Simulation summary

* Sm-211 (BaSm2CuO5): r²SCAN volume per atom 14.4 Å³/atom; vs observed: volume 14.42 Å³/atom (diffraction)
* YBiHfO5 [P21], no spin: r2SCAN+rVV10 density ρ 8.24 g/cc, cohesion energy 6.56 eV atom⁻¹
* Ti4C2O [C2/m]: r²SCAN volume per atom 11.3 Å³/atom
* Si (100) [Fd-3m]/NbBO4 (110) [I4_1/amd] interface: r2SCAN+rVV10 work of separation W_sep 1.45 J/m2, shortest nearest-neighbour distance across the interface 1.67 Å, potential step due to the interface dipole -0.67 eV
* PtZn3 [#139]: r²SCAN volume per atom 14.0 Å³/atom
* ordered AlP0.6As0.4 [#44], at p = 2 GPa: HSE06 volume per atom 20.9 Å³/atom
* MoSnSe4 [#44]: HSE06 magnetization M 0.25 μB per atom
* MgGa [#166]: PBEsol ρλ perpendicular to the c-axis 7.345 10⁻¹⁶ Ω m², ρ_0λ along c 8.331 10⁻¹⁶ Ω m²
* CsCl-type potassium fluoride, (110) surface, film thickness 13.5 Å: LDA conduction band minimum below the vacuum level 0.91 eV
* TiRhZn2 [#59]: r²SCAN distance between the nearest titanium and rhodium atoms 2.59 Å, first-neighbor distance r(Zn–Zn) 2.61 Å
* CdPb3Sn2S6 [#6], at p = 1.5 GPa: r²SCAN minimum optical phonon frequency ω_min at the Γ point (imaginary modes negative) 19.69 1/cm
* Ba2MoN3 [#2]: r²SCAN mean Bader charge on barium atoms 1.43 e, mean Bader charge on molybdenum atoms 1.78 e, mean Bader charge on nitrogen atoms -1.55 e
* barium metasilicate (BaSiO3) [#15], electron carriers: r2SCAN + spin-orbit coupling absolute Seebeck coefficient S(T = 900 K) at doping level N = 1e+18 cm⁻³ -541 μV/K, absolute Seebeck coefficient S(T = 900 K) at doping level N = 1e+19 cm⁻³ -345 μV/K, absolute Seebeck coefficient S(T = 900 K) at doping level N = 1e+20 cm⁻³ -161 μV/K
* La2Rh3PdSn2 [#156]: r²SCAN volume per atom 21.4 Å³/atom
* CuMgVO4 [Cmcm]: r²SCAN heat capacity per unit mass at 300 K 0.671 J g⁻¹ K⁻¹
* Nb2O5 [P21/m], at 300 K: r2SCAN+rVV10 single-grain lattice thermal conductivity κ_l (a axis, 100 nm grain) 3.9 W/m-K, intragranular κ_lat along the b axis (grain size 100 nm) 8.8 W/m-K, intragranular κ_lat along the c axis (grain size 100 nm) 1.6 W/m-K